First-principles data

formula; symmetry; case; functional; result; measured
wolframite-type GaTaO4; P2/c; -2.4% biaxial strain in the (001) plane; HSE; volume per atom 10.3 Å³ per atom; -
lanthanum yttrium ruthenium silicide (LaYRu2Si4); Pm, no. 6; 99Ru Mössbauer spectroscopy; r²SCAN; mean isomer shift δ with respect to metallic ruthenium -0.25 mm/s; -
Nb3SI6Br; P3m1, no. 156; -; r2SCAN+rVV10 shifted to the HSE06 gap; "long-wavelength refractive index 2.93; ε_inf 8.57; 589 nm refractive index 2.85; optical anisotropy Δn in the long-wavelength limit 0.374; Δn at 589 nm 0.741; direct absorption edge (α = 1 μm⁻¹) 1.32 eV"; -
ZnMnTiS4; Imma; -; HSE; calculated band gap 0.00 eV; -
TaTiSrKO6; F-43m, no. 216; -; r²SCAN; ΔE_f -3.17 eV/atom; -
Fe-Co-Rh compound Fe4Co3Rh; P4/mmm, no. 123; -; r²SCAN; net magnetic moment μ 2.36 Bohr magnetons per atom; -
Bi3SbSe6; P21/m, no. 11; -; r2SCAN+D4; "shear modulus 10 GPa; elastic modulus 27 GPa"; -
CuPd3O6; P1; -; r2SCAN+U; μ_Cu 0.64 μ_B; -
rutile GeO2; P42/mnm; -; r2SCAN+D3; "a-axis length 4.398 angstrom; c-axis lattice parameter 2.866 angstrom"; a = 4.395, c = 2.86 Å (X-ray diffraction)
P-43m Cu3TaS4(100) on Fd-3m Ge(100), fit 2; -; -; r2SCAN+rVV10; shortest film–substrate distance 2.41 angstrom; -
In4P6N12S; Cm, no. 8; -; r²SCAN; highest polar LO phonon frequency 1265 cm^-1; -
strontium copper aluminum silicide (SrCuAlSi2); I-4m2, no. 119; -; r²SCAN; "color coordinate L* 75; a* value -2; b* value -5; CIELAB chroma C* 5"; -
copper magnesium oxide (Cu2MgO4); I41/amd, no. 141; temperature: 300 K; r²SCAN; "median v_g of heat-carrying phonons along the κ_max direction 3.4 km/s; median τ of heat-carrying phonons along the κ_max direction 10 ps"; -
Sc-Ni-Ir-Al compound Sc3Ni2IrAl3; P-62m, no. 189; -; r²SCAN; "ε_2 at 3 eV excluding the intraband (Drude) term 13; ε_2 at 5 eV excluding the intraband (Drude) term 8.3"; -
barium platinum aluminum germanide (Ba2Pt6AlGe); C2/m, no. 12; -; r²SCAN; volume per atom 21.9 Å³ per atom; -
zinc nickel plutonium oxide (ZnNiPuO6); C2/c, no. 15; -; r2SCAN+U shifted to the HSE06 gap; "calculated energy difference ΔE (absorption onset minus band gap) 0.04 eV; direct absorption edge (α = 10 μm⁻¹) 2.50 eV; optical absorption coefficient for vertical transitions at a wavelength of 589 nm 0.00 per μm; ideal solar cell efficiency η (thickness L = 0.5 μm, direct absorption) 17.5 %"; -
Ag3GeF8; C222, no. 21; -; r²SCAN; "J_s 0.058 T; DOS spin polarization at E_F -97 %"; -
PtP2O6F2; P-3, no. 147; temperature: 300 K; r2SCAN+rVV10; "lattice contribution to the thermal conductivity parallel to a 10 W/m-K; LTC along the b-axis 10 W/m-K; κ_L along c 1.6 W/m-K"; -
Co-Pt-Ga compound Co3Pt2Ga8; Cmmm, no. 65; -; r²SCAN; compression modulus 141 GPa; -
II-Nb2Ni4O9; -; XPS Nb 3d signal, reference: niobium, in space group 229; r²SCAN; "E_B measured from E_VBM 205.35 eV; BE shift 3.05 eV; initial-state core-level shift 1.64 eV; screening contribution to the core-level shift 1.41 eV"; -
rhodium vanadium sulfide (RhV7S14); P-3, no. 147; -; r²SCAN; ΔE_f -1.02 eV/atom; -
Bi2CoRhO6; P21/c; -; r2SCAN+U; "minimum Rh–O interatomic distance 2.00 angstrom; minimum Co–O interatomic distance 2.06 angstrom; minimum Bi–O interatomic distance 2.27 angstrom"; -
K2BaCdBi2; Pmc21; -; r2SCAN+rVV10; volume per atom 36.9 Å³ per atom; -
Ta2Sn3SSe9; P1; neutral Se vacancy (site 1 of 9), 30-atom cell; HSE06+D3(BJ); "calculated width of the largest electronic gap close to E_F 0.266 eV; calculated energy separation between the highest filled and lowest empty states 0.266 eV"; -